Q: What does r2SCAN give for Sc3VNi12 (P4/mmm)?
A: The volume per atom is 12 Å^3/atom.

Q: What does rSCAN give for LiF₂H (#166) (biaxial ε∥ = +4.5%, (112̄0) plane)?
A: The volume per atom is 9 Å^3/atom.

Q: What does r2SCAN give for Ca2Ni12Cu5 (R-3m)?
A: The volume per atom is 13 Å^3/atom.

Task: estimate the r2SCAN result for MoVTa₆ (#139).
Answer: volume per atom 17 Å^3/atom

Q: What does LDA give for Y3AgAl5 (P-62m)?
A: The volume per atom is 20 Å^3/atom.

Q: What does MACE-MPA-0 (machine-learned potential) give for HfSeH₂ (#160)?
A: The volume per atom is 12 Å^3/atom.

Task: estimate the MACE-MPA-0 (machine-learned potential) result for GaBaLiSb₂ (#119).
Answer: volume per atom 29 Å^3/atom

Task: estimate the r2SCAN result for Ru₂Mn₆H (#139).
Answer: volume per atom 13 Å^3/atom

Task: estimate the PBEsol result for SnScIO₆ (#149) (biaxial ε∥ = -1.2%, (0001) plane).
Answer: volume per atom 14 Å^3/atom

Task: estimate the MACE-MPA-0 (machine-learned potential) result for Mg2PbGeP4 (I-4).
Answer: volume per atom 25 Å^3/atom

Task: estimate the r2SCAN result for Sc2MgHfAs4 (I4/mmm).
Answer: volume per atom 20 Å^3/atom

Q: What does r²SCAN+D3(BJ) give for In2Ga2S3Te (Cm)?
A: The volume per atom is 26 Å^3/atom.

Q: What does r2SCAN give for Zn₄CdS₂Se₃ (#160)?
A: The volume per atom is 23 Å^3/atom.

Q: What does bond-order (force field) give for Cd3Zn2Te5 (Cm) (-0.8% biaxial strain in the (100) plane)?
A: The volume per atom is 31 Å^3/atom.

Q: What does OFR2 give for GaPtRuGe (#216)?
A: The volume per atom is 14 Å^3/atom.

Task: estimate the r2SCAN result for Ca₃AsIBr₂ (#123).
Answer: volume per atom 31 Å^3/atom

Task: estimate the r²SCAN+U result for MgNiZrO4 (P4122).
Answer: volume per atom 12 Å^3/atom

Task: estimate the r2SCAN result for Sn₃Pd₄Ba₂ (#64).
Answer: volume per atom 23 Å^3/atom

Task: estimate the LDA result for AgAuZr (#107).
Answer: volume per atom 18 Å^3/atom

Task: estimate the r²SCAN+rVV10 result for SnTe₃ (#11).
Answer: volume per atom 34 Å^3/atom

Task: estimate the r2SCAN result for Mg4AuGa (R-3m).
Answer: volume per atom 22 Å^3/atom

Task: estimate the HSE06+D3 result for GaAgP₂Se₆ (#163) (biaxial ε∥ = -0.5%, (0001) plane).
Answer: volume per atom 24 Å^3/atom
Experiment gives unstrained GaAgP2Se6 (P-31c) a volume of 23.44 Å³/atom (diffraction).

Q: What does HSE06 give for GeS₂ (#122)?
A: The volume per atom is 25 Å^3/atom.
In the lab, it shows a volume of 22.88 Å³/atom (diffraction).

Task: estimate the r²SCAN+SOC result for AlInTi₂ (#123) (biaxial ε∥ = -0.8%, (100) plane).
Answer: volume per atom 17 Å^3/atom